N substituting for S (N_S) in In6S7 (hexaindium heptasulfide) (#11) (2e site, x = 0.56, y = 0.25, z = 0.59, in the growth limit that most favours the defect) was studied in r2SCAN with HSE06 band edges (remark: further charges may be stable), where its formation energy with Fermi level at valence band top (charge +2) equals 2.07 eV, its formation energy with Fermi level at valence band top (charge +1) equals 2.15 eV, its formation energy with Fermi level at valence band top (charge 0) equals 2.67 eV and its formation energy with Fermi level at valence band top (charge -1) equals 2.69 eV.
Within r2SCAN+rVV10 with HSE06 band edges, N substituting for Se (N_Se) in GeIn2Se (#122) is found to have a transition level above valence band (0/-1) of 0.04 eV and a transition level below conduction band (0/-1) of 0.45 eV.
Within DFT (r2SCAN), LaS3Sb (#14) is found to have an electronic permittivity by r2SCAN of 7.05.
A neutral Ti vacancy (V_Ti) in PtSiTi (#62) was studied in DFT (r2SCAN), where its change of the net moment by a vacancy equals 0.00 μB.
cubic BAs(110) with a cubic RbGeI3(110) overlayer was studied in r2SCAN+rVV10 with HSE06 band edges, where its valence offset (film less substrate) equals 0.490 eV and its conduction offset (film less substrate) equals -0.906 eV.
Ca2PRh3 (#166) was studied in DFT (r2SCAN), where its resistivity at 300 K of a square wire 8 nm wide in r2SCAN, with any correction for spin-orbit coupling equals 46.3 μΩ cm, its Drude lifetime of the electrons at 300 K in r2SCAN, with any correction for spin-orbit coupling equals 7.8 fs, its phonon-limited resistivity at 77 K by Ziman's formula in r2SCAN, with any correction for spin-orbit coupling equals 5.99 μΩ cm, its plasma energy in r2SCAN, with any correction for spin-orbit coupling equals 4.14 eV, its rise of the phonon-limited resistivity with temperature at 300 K equals 0.360 % per K and its ratio of the highest to the lowest resistivity by direction in r2SCAN, with any correction for spin-orbit coupling equals 1.09.
PtTe (#166) was studied in DFT (r2SCAN), where its volume equals 24.6 Å³ per atom. In experiments on PtTe (R-3m), the volume is 22.65 Å³/atom (diffraction).
MgAu3Ga (Pmmn) was studied in DFT (r2SCAN), where its field gradient Vzz (Mg) equals 1.85 ×10²¹ V/m², its field gradient's asymmetry (Mg) equals 0.87, its quadrupole coupling size (Mg) equals 8.91 MHz, its highest NQR line (Mg) equals 2.41 MHz, its field gradient Vzz (Ga) equals -8.57 ×10²¹ V/m² and its field gradient's asymmetry (Ga) equals 0.26.
Within r2SCAN+rVV10, C17H13ClN4O (P-1) is found to have an electron mass (at 7° from [101]) of 2.7 m_e, an electron mass (at 10° from [110]) of 21 m_e and an electron mass (at 12° from [1−1−1]) of 36 m_e.
In5Bi2 (C2/m) was studied in r2SCAN+rVV10, where its nearest neighbours (In–In) equals 3.07 Å and its nearest neighbours (In–Bi) equals 3.11 Å.
Within DFT (r2SCAN), a neutral Te vacancy (V_Te) in FeTe2 (iron ditelluride) (#205) (under tellurium-rich conditions) is found to have a defect formation energy of 1.42 eV.
GaPd3Sr6 (#11) was studied in DFT (r2SCAN), where its states at the Fermi level per eV per atom of its element (Sr 4d) equals 0.47, its states at the Fermi level per eV per atom of its element (Pd 4d) equals 0.085, its states at the Fermi level per eV per atom of its element (Ga 4s) equals 0.037 and its states at the Fermi level per eV per atom of its element (Ga 4p) equals 0.84.
Cu10S13Sb4Zn2 (#121) was studied in r2SCAN + SOC, where its valence spin splitting equals 0.00 meV and its conduction spin splitting equals 2 meV.
Within DFT (r2SCAN), a-Si0.7La0.16Mg0.14O0.53N0.83 (remark: a learned potential made the glass) is found to have a static dielectric constant of 12.1.
Within DFT (r2SCAN), the MgMn2Se3 (0 1 0) surface (#71) (MgMn2Se3 termination above MgMn2Se3) is found to have an outer atoms move out from slab middle (Mn) of -0.17 Å, an outer atoms move out from slab middle (Se) of 0.09 Å and an outer atoms move out from slab middle (Mg) of -0.14 Å.
4H-lead(II) iodide was studied in r2SCAN and r2SCAN+rVV10, where its largest Pockels coefficient equals 0.73 pm/V, its largest n3r equals 8.85 pm/V and its largest n3r over the permittivity along the field equals 0.96 pm/V.